Crystal & Space group & System & Functional & Remark & Calculated band gap [eV] & experiment \\
\hline
CaIrPtO6 & P312, No. 149 & - & optB88-vdW & - & 0.0 & - \\
vanadium monoselenide & Cmcm, No. 63 & -1.5% [010] uniaxial strain & HSE & - & 2.3 & - \\
Te4O9 & R-3, No. 148 & - & GW (G₀W₀@r2SCAN) & - & 4.2 & - \\
BClBrI & P21/m, No. 11 & - & PBE0 & - & 5.3 & - \\
AlB2-type niobium diboride & - & under +2.25% shear between [1-100] and [11-20] & LDA & - & 0.0 & unstrained NbB2 (AlB2 type, P6/mmm): band gap = 0 eV (a metal, no gap) \\
ordered AlP0.2As0.8 & R-3m, No. 166 & +1.2% [0001] uniaxial strain & HSE & - & 0.0 & - \\
ordered SnS1.25Se0.5Te0.25 & P3m1, No. 156 & -2.25% uniaxial deformation along [11-20], cell otherwise fixed & HSE06+D3(BJ) & - & 0.0 & - \\
MnCu2Ga & P4/mmm, No. 123 & - & HSE & not the ground state & 0.0 & - \\
C5H7N3O2 & P21/c, No. 14 & - & r2SCAN+rVV10 & - & 4.4 & - \\
La6MnSn2S14 & P3 & - & HSE & - & 2.7 & - \\
MgCa2F6 & P-31m, No. 162 & - & GGA-PBEsol & - & 6.8 & - \\
Ca3Ga2Sn2SiO12 & I41/acd & - & HSE & - & 4.8 & - \\
ordered Cs0.5Rb0.5CdSb0.5As0.5 & P1, No. 1 & - & HISS & - & 0.7 & - \\
SnZrF6 & R-3, No. 148 & - & r²SCAN & - & 4.6 & - \\
Li2HfTeO6 & R3 & - & HSE & - & 5.1 & band gap = 3.98 eV (powder) \\
MgZnSn2As4 & I-4 & +2% biaxial strain in the (100) plane & HSE & - & 0.8 & - \\
ZrNi15Sn4 & P4/mmm & - & HSE & - & 0.0 & - \\
FeBi2 & Pnnm & - & HSE & doubtful: the cell isn't fully relaxed & 0.0 & - \\
ordered Cd0.5Zn0.5Se & Pmn21, No. 31 & - & HSE & - & 1.8 & Cd0.5Zn0.5Se (alloy, F-43m): band gap = 2.1 eV (experimental value quoted from Adachi's 2009 compilation) \\
Sr2LaTi2O7 & Cm, No. 8 & - & HSE & - & 0.0 & - \\
MnNiPdAu & I-4m2, No. 119 & - & r²SCAN & - & 0.0 & - \\
Y3Mg3CuAuZn & P-6 & - & r²SCAN & - & 0.0 & - \\
Sr2CuCrO3S & Pmmn & spins up-down-up-down & HSE & doubtful & 2.6 & - \\
La12Ru3In2 & I4/mmm, No. 139 & - & r²SCAN & - & 0.0 & - \\